Crystal	Space group	System	Theory	Remark	Result
chalcopyrite BeSiAs2	-	Si-on-Be antisite	r2SCAN with HSE06 band edges	further charges may be stable	transition level above valence band (+2/+1) 1.33 eV; transition level below conduction band (+2/+1) 0.33 eV; transition level above valence band (+1/0) 1.42 eV; transition level below conduction band (+1/0) 0.24 eV
SrAgSb2	Pnma	121Sb Mössbauer spectrum	r2SCAN+rVV10	-	mean isomer shift against InSb -0.61 mm/s
AlBa4SbO8	Cmmm	-	r2SCAN	-	rms displacement at 298 K (Ba, a) 0.080 Å; rms displacement at 298 K (Ba, b) 0.073 Å; rms displacement at 298 K (Ba, c) 0.080 Å; rms displacement at 298 K (Al, a) 0.084 Å; rms displacement at 298 K (Al, b) 0.067 Å; rms displacement at 298 K (Al, c) 0.082 Å
Ru2CuAl	Fm-3m	-	PBEsol+SOC	-	density of states within about 0.2 eV of the Fermi level 1.186 states/eV per atom
β-(Al0.25Ga0.75)2O3/β-(Al0.75Ga0.25)2O3 heterojunction on β-AlGaO3(−201)	-	-	a dielectric-dependent hybrid+SOC	-	electron barrier from the first layer into the second 0.922 eV; theoretical first layer's gap 5.65 eV; theoretical second layer's gap 6.93 eV
C15H13AgN8O3	P-1	-	r2SCAN+rVV10	-	nearest neighbours (C–H) 1.08 Å; nearest neighbours (C–N) 1.15 Å; nearest neighbours (O–N) 1.25 Å; nearest neighbours (N–N) 1.30 Å; nearest neighbours (Ag–N) 2.22 Å
AgZn2AlTe4	Pmn21	(100) surface	r2SCAN	-	surface energy 0.29 J/m²
MgI2	R-3m	ultrathin sheet, 2 layers thick	optB86b-vdW	-	surface electron affinity 2.93 eV
HfAs8O18	C2/c	-	r2SCAN	-	electrons per atom (filled shells, Hf 5d) 1.6; band centre from the valence band top (filled shells, Hf 5d) -4.10 eV; electrons per atom (filled shells, As 4s) 1.0; band centre from the valence band top (filled shells, As 4s) -7.49 eV; electrons per atom (filled shells, As 4p) 1.4; band centre from the valence band top (filled shells, As 4p) -4.56 eV
MgCdSe2	P-4m2	-	r2SCAN+rVV10	-	vibrational free energy (50 K) 28 meV/atom; vibrational free energy (100 K) 23 meV/atom; vibrational free energy (200 K) 0.0 meV/atom; vibrational free energy (298 K) -34 meV/atom; vibrational free energy (600 K) -181 meV/atom; vibrational free energy (1000 K) -435 meV/atom
Ba2CoSe2O6Cl2	Pnnm	-	r2SCAN+U	-	mean on site force constant (Ba) 78 N/m; mean on site force constant (Co) 145 N/m; mean on site force constant (Se) 556 N/m; mean on site force constant (Cl) 49 N/m; mean on site force constant (O) 218 N/m
CeLaLi2F8	I-4	-	r2SCAN+U	-	energy above hull 37 meV/atom; density 4.54 g/cm³
Ta2Mn2O7	C2/m	-	r2SCAN+SOC	-	magnetic anisotropy constant 0.27 MJ/m³; magnetic anisotropy energy 0.13 meV per magnetic atom
Y4Na5Si4O16F	I-4	-	an estimate of Ce³⁺'s light (PBEsol ΔSCF and a learned potential's force constants, scaled to measurement)	-	estimated energy of Ce³⁺'s 5d-4f emission 3.23 eV
RhCo2S4	C2/m	-	r2SCAN	-	theoretical band gap 0.00 eV
ordered Ba0.5Sr0.5SnSe2	P2/m	-	r2SCAN+SOC	-	valence spin splitting 0.00 meV; valence spin splitting coefficient α 0.00 eV Å; conduction spin splitting 0.00 meV; conduction spin splitting coefficient α 0.00 eV Å